{"compound": "cubic Ba4TeO3", "space_group": "Pm-3m", "method": "PET-OMAD-S (machine-learned potential)", "VRH shear modulus G [GPa]": 29.03, "polycrystalline Young's modulus (Hill) [GPa]": 72.10, "highest Γ-point phonon frequency of the simulation cell [1/cm]": 220.0, "polycrystalline Poisson's ratio ν (Hill average)": 0.242, "longitudinal wave velocity of the polycrystalline aggregate [km s⁻¹]": 3.985, "aggregate shear-wave velocity VS [km s⁻¹]": 2.326}
{"compound": "monoclinic K2CoF4", "space_group": "C2/m", "system": "at 300 K", "method": "r2SCAN+U", "phononic part of the thermal conductivity [W/m·K]": 2.0, "isotope-pure lattice thermal conductivity (LTC) [W/m·K]": 2.0, "polycrystalline lattice thermal conductivity (100 nm grain size) [W/m·K]": 1.7, "phonon thermal diffusivity Dph [mm²/s]": 0.80, "CV per unit volume [MJ/(m³ K)]": 2.44, "anharmonic phonon linewidth as a percentage of phonon frequency (weighted by heat capacity)": 7.2}
{"compound": "rock-salt YAs", "system": "conduction-band electrons", "method": "r2SCAN + SOC", "remark": "The undoped crystal's own electrons and holes change the coefficient by 10 μV/K or more up to 10²⁰ per cm³ at 300 K, up to 10²⁰ at 600 K and up to 10²¹ at 900 K, and the second set's often at heavier doping and lower temperature too. Those values hang on the overlap, and on giving electrons and holes the same relaxation time. r2SCAN can close a real gap. HSE06 gives these bands no gap", "Seebeck coefficient at 600 K and a carrier concentration of 1e+18 cm⁻³ [μV/K]": -18, "Seebeck coefficient at 600 K and a carrier concentration of 1e+19 cm⁻³ [μV/K]": -18, "Seebeck coefficient at 600 K and a carrier concentration of 1e+20 cm⁻³ [μV/K]": -21, "Seebeck coefficient at 600 K and a carrier concentration of 1e+21 cm⁻³ [μV/K]": -30}
{"compound": "orthorhombic Sr2YAlTe5", "space_group": "Cmc2_1", "method": "r2SCAN+rVV10 and r2SCAN", "Fröhlich α (electrons)": 1.47, "polaronic binding energy of a conduction electron [meV]": 26, "e⁻ polaron eff. mass [m_e]": 0.57, "Fröhlich electron-phonon coupling parameter for holes": 1.75, "binding energy of the hole polaron [meV]": 32, "polaron mass for holes [m_e]": 0.93}
{"compound": "C2/m Ni3Sn4(001) on P-4m2 Ga2AsP(001) [zincblende (100)]", "method": "r2SCAN+rVV10", "minimum atom–atom distance between film and substrate [Å]": 2.29, "interfacial dipole energy [eV]": -0.13}
{"compound": "glassy Si26.9Y11.5O42.5N19.1", "method": "r2SCAN+rVV10", "remark": "a learned potential made the glass", "300 K min. thermal conductivity (Cahill-Pohl) [W/m·K]": 1.2, "Cahill–Pohl κ_min in the high-temperature limit [W/m·K]": 1.4, "longitudinal acoustic velocity [km s⁻¹]": 6.52, "transverse speed of sound [km s⁻¹]": 3.57}
{"compound": "hexagonal BaGaAsO", "space_group": "P6_3mc", "system": "p-type conduction", "method": "HSE06 + SOC", "peak thermoelectric power factor per relaxation time at 300 K for a thermopower magnitude of 100 μV/K or more [×10¹⁰ W/(m K² s)]": 3.8, "peak thermoelectric power factor per relaxation time at 600 K for a thermopower magnitude of 100 μV/K or more [×10¹⁰ W/(m K² s)]": 21}
{"compound": "CaAu10Sn", "space_group": "Pmmm", "method": "r²SCAN", "mean atomic volume [Å³/atom]": 20.6}
{"compound": "tetragonal Sc2Rh5AlB2", "space_group": "P4/mbm", "system": "(210) surface plane, outermost layer Sc, subsurface 2 Rh (out of Rh3Al) and Sc", "method": "r²SCAN", "vacuum work function [eV]": 4.22}
{"compound": "tetragonal La2RuPN", "space_group": "P4/nmm", "method": "r²SCAN", "λ_dip (reflectance) [nm]": 670, "reflectivity at the dip [%]": 37}
{"compound": "BaNiHfS3", "space_group": "Cmcm", "method": "r²SCAN", "S 3p-band center vs. EF (occupied states) [eV]": -4.79}
{"compound": "rhombohedral Ru2O3F3", "space_group": "R-3", "method": "r²SCAN", "compression modulus [GPa]": 79}
{"compound": "orthorhombic LiLaNp2O8", "space_group": "Cmmm", "method": "r2SCAN+U", "nearest-neighbour bond length d(Np–O) [Å]": 1.92, "nearest-neighbour bond length d(Li–O) [Å]": 2.24, "nearest-neighbour bond length d(La–O) [Å]": 2.39}
{"compound": "tetragonal NbRuCo2", "space_group": "I4/mmm", "method": "PBEsol", "formation energy per atom [eV atom⁻¹]": -0.14}
{"compound": "defect chalcopyrite HgAl2S4", "method": "r²SCAN", "mean atomic volume [Å³/atom]": 22.8, "expt.": "volume 22.07 Å³/atom (diffraction)"}
{"compound": "tetragonal MgMnPd2", "space_group": "I4/mmm", "method": "r²SCAN", "Mn-3d N(EF) per eV per Mn atom": 0.16, "Pd-4d N(EF) per eV per Pd atom": 0.10}
{"compound": "monoclinic CaNi3ZnAl", "space_group": "P2/m", "method": "r²SCAN", "reflectance (λ = 450 nm) [%]": 54, "reflectance (λ = 550 nm) [%]": 59, "reflectance (λ = 633 nm) [%]": 58, "reflectance (λ = 650 nm) [%]": 58}
{"compound": "wurtzite AlAs", "space_group": "P63mc", "method": "HSE06", "computed direct band gap [eV]": 2.57, "expt.": "AlAs (F-43m): smallest direct gap 2.9 eV (300 K)"}
{"compound": "orthorhombic K2ZnH4", "space_group": "Pnma", "system": "conduction-band electrons", "method": "HSE06 + SOC", "Seebeck coefficient at 300 K and a carrier concentration of 1e+18 cm⁻³ [μV/K]": -576, "Seebeck coefficient at 300 K and a carrier concentration of 1e+19 cm⁻³ [μV/K]": -379, "Seebeck coefficient at 300 K and a carrier concentration of 1e+20 cm⁻³ [μV/K]": -191, "Seebeck coefficient at 300 K and a carrier concentration of 1e+21 cm⁻³ [μV/K]": -53}
{"compound": "InBi", "space_group": "P4/mmm", "system": "at 4 GPa", "method": "r²SCAN", "N(E) within ~0.2 eV of EF [states/eV per atom]": 0.530}
{"compound": "C2/m In2Ge2O7(010) with an I4_1/a AgTcO4(101) overlayer", "method": "r2SCAN+rVV10 with HSE06 band edges", "VBM of AgTcO4 relative to In2Ge2O7 [eV]": 0.743, "CBM of AgTcO4 relative to In2Ge2O7 [eV]": -0.618}
{"compound": "tetragonal PrMgSn", "space_group": "I4/mmm", "method": "r²SCAN", "Pr-5d N(EF) per eV per Pr atom": 0.83, "Sn-5s N(EF) per eV per Sn atom": 0.011, "Sn-5p N(EF) per eV per Sn atom": 0.27}
{"compound": "Na5MnO4", "space_group": "Pmn21", "method": "r2SCAN+U", "formation energy per atom [eV atom⁻¹]": -1.65}
{"compound": "Sr3Cu4Ge4", "space_group": "Immm", "method": "r²SCAN", "lightness (L*)": 73, "a* (CIELAB colour)": -2, "b* coordinate in CIELAB colour space": 9, "chroma C*": 9}
{"compound": "rhombohedral CdAlAsSe", "space_group": "R3m", "system": "conduction-band electrons", "method": "HSE06 + SOC", "peak thermoelectric power factor per relaxation time at 900 K for a thermopower magnitude of 100 μV/K or more [×10¹⁰ W/(m K² s)]": 7.0}
{"compound": "monoclinic RbWBr6", "space_group": "C2/c", "method": "r2SCAN+U+rVV10", "formation energy per atom [eV atom⁻¹]": -0.91}
{"compound": "Ba3In2O6", "space_group": "I4/mmm", "system": "interstitial In", "method": "HSE06", "remark": "further charges may be stable", "triple donor level (3+/2+) above Ev [eV]": 2.00, "triple donor level (3+/2+) below Ec [eV]": 0.09, "double donor level (2+/+) above Ev [eV]": 2.05, "double donor level (2+/+) below Ec [eV]": 0.04, "donor level (+/0) above Ev [eV]": 2.09, "donor level (+/0) below Ec [eV]": 0.01}
{"compound": "Sr2CuZn2P3", "space_group": "P63/mmc", "method": "r2SCAN + SOC", "remark": "The undoped crystal's own electrons and holes change the coefficient by 10 μV/K or more up to 10¹⁹ per cm³ at 600 K and up to 10²⁰ at 900 K, and the second set's often at heavier doping and lower temperature too. Those values hang on the gap, and on giving electrons and holes the same relaxation time. r2SCAN usually makes a gap too narrow. HSE06 gives these bands a gap of 0.81 eV", "σ/τ (undoped, 300 K) [×10¹⁸ per Ω m s]": 0.0030, "σ/τ (undoped, 600 K) [×10¹⁸ per Ω m s]": 0.28, "σ/τ (undoped, 900 K) [×10¹⁸ per Ω m s]": 1.6}
{"compound": "monoclinic Hf2FeP", "space_group": "P2_1/m", "method": "r²SCAN", "worst-axis ρ0λ [×10⁻¹⁶ Ω m²]": 44.7}
{"compound": "tetragonal LaAuSb2", "space_group": "P4/nmm", "method": "r²SCAN", "median phonon energy weighted by contribution to the resistivity at 77 K [meV]": 8.7}
{"compound": "orthorhombic BeGeN2", "space_group": "Pna2_1", "system": "conduction-band electrons", "method": "r2SCAN + SOC", "Seebeck coefficient at 300 K and a carrier concentration of 1e+18 cm⁻³ [μV/K]": -363, "Seebeck coefficient at 300 K and a carrier concentration of 1e+19 cm⁻³ [μV/K]": -177, "Seebeck coefficient at 300 K and a carrier concentration of 1e+20 cm⁻³ [μV/K]": -52}
{"compound": "monoclinic Sc6AsP5", "space_group": "C2/m", "method": "r²SCAN", "real part ε1 of the complex permittivity for 633 nm light": 8.1, "imaginary part of the dielectric constant at a wavelength of 633 nm": 14}